Calculated properties

Formula	Symmetry	Case	Functional	K_0 [GPa]	experiment
LiMn₄O₈	I4₁/a, #88	-	r²SCAN+U	195	-
cubic Li₂S	-	-	GGA-PBEsol	42	bulk modulus = 52 GPa
KIr₂Ga₂	I4/mmm, #139	-	r²SCAN	75	-
RuOsSi₂	P4/mmm, #123	-	GGA-PBEsol	297	-
LiNi₄ZnGe₂	R3̄m, #166	-	r²SCAN	156	-
ReFeP	Pnma, #62	-	r²SCAN	313	-
Ru	-	-	GGA-PBEsol	351	bulk modulus = 319.1 GPa (hcp, powder, 300 K, XRD compression curve to 151 GPa)
YAgSn	P6₃mc, #186	-	r²SCAN	78	-
CoGeO₃(OH)	P2₁, #4	non-spin-polarized	r²SCAN	226	-
rock-salt MgSe	Fm-3m	-	GGA-PBEsol	66	bulk modulus = 62.8 GPa (powder, energy-dispersive X-ray diffraction under pressure)
AgAl	P6₃/mmc, #194	-	PET-OMat-S (machine-learned potential)	86	-
Na4H3F	Pm-3m	-	GGA-PBEsol	30	-
B₄As₃N	P4̄3m, #215	-	PET-OMAD-S (machine-learned potential)	173	-
2H-SnS₂	P3̄m1, #164	pressure: 1.5 GPa	PBE+D3(BJ)	49	SnS2 (P-3m1) at ambient pressure: bulk modulus = 27.9 GPa
Al₂PAs	P4̄m2, #115	under biaxial strain of +4.5% in the (001) plane	GGA-PBEsol	66	-
Ta₃Ru₂Ga	P4/mmm, #123	-	r²SCAN	205	-
Sr₃CaTe₄	Pm3̄m, #221	-	PET-OMAD-S (machine-learned potential)	35	-
NbFeAs	F4̄3m, #216	-	GGA-PBEsol	209	-
Au₂CuAl	I4̄m2, #119	-	GGA-PBEsol	160	-
TaVN2	P-6m2	-	r²SCAN	342	-
hexagonal Ag₂O	-	-	GGA-PBEsol	125	-
alpha-Ta2C	P-3m1	at 3 GPa	GGA-PBEsol	285	-
Pa2CuSn6	Fm-3m	-	r²SCAN	69	-
ZrHfCN	P4/mmm, #123	-	GGA-PBEsol	261	-